DFT results

When Fe3Rh4Al (Im-3m) is calculated with r2SCAN, the mean atomic volume is 13 A^3/atom.

When S2 Zr3 (I4/mmm) is calculated with r2SCAN+D3(BJ), the mean atomic volume is 19 A^3/atom.

When Sc1 Se4 Sn1 Y1 (R3m) is calculated with r2SCAN+rVV10, the mean atomic volume is 27 A^3/atom.

When As3 Hf1 La1 Mg1 (P2_1/m) is calculated with r2SCAN, the mean atomic volume is 24 A^3/atom.

We ran PBEsol+D3 on ordered InP0.75As0.25 (P3m1) (+1.6% uniaxial strain along [0001]) and found that its mean atomic volume is 26 A^3/atom.

When Ag1 Cu1 In6 Ni4 (P2/m) is calculated with PET-OMat-S (machine-learned potential), the mean atomic volume is 19 A^3/atom.

We ran r2SCAN+rVV10 on Mo3 S6 Te2 W1 (P-6m2) and found that its mean atomic volume is 20 A^3/atom.

When L21 Ni2CuSn (+2% uniaxial strain along [110]) is calculated with HSE06, the mean atomic volume is 13 A^3/atom. In the lab, unstrained Ni2CuSn (Fm-3m) shows a volume of 13.05 Å³/atom (diffraction).

When Au1 Cu1 In2 Ni1 (Cm) is calculated with PET-OMat-S (machine-learned potential), the mean atomic volume is 18 A^3/atom.

We ran r2SCAN on Ag3 Cs1 F6 (Cmmm) and found that its mean atomic volume is 17 A^3/atom.

When Mg3Be4S3Te4 (R3m) is calculated with PBEsol, the mean atomic volume is 23 A^3/atom.

We ran LDA on Ag1 As2 La1 Zn1 (P3m1) and found that its mean atomic volume is 21 A^3/atom.

We ran r2SCAN+SOC on Ga1 Na1 S1 Se1 (I2_12_12_1) and found that its mean atomic volume is 24 A^3/atom.

We ran r2SCAN+U+rVV10 on Br2 Ca3 Cu2 O4 (I4/mmm) and found that its mean atomic volume is 16 A^3/atom.

When Na4 Pt2 S2 Se1 Te1 (Cm) is calculated with r2SCAN, the mean atomic volume is 23 A^3/atom.

We ran HISS on B4 Mo1 V1 (Immm) and found that its mean atomic volume is 8 A^3/atom.